| Compound | Space group | Method | Linear specific heat coefficient [mJ/(mol K²)] | expt. |
|---|---|---|---|---|
| tetragonal Pt₃LaSi | P4mm, #99 | PBEsol with the coupling to phonons | 12.13 | Sommerfeld coefficient 9 mJ/(mol K²) (specific heat) |
| hexagonal Sn₅Ba | P6/mmm, #191 | PBEsol with the coupling to phonons | 11.28 | Sommerfeld coefficient 10.8 mJ/(mol K²) (roughly, down to 0.4 K, by relaxation calorimetry, on a single crystal) |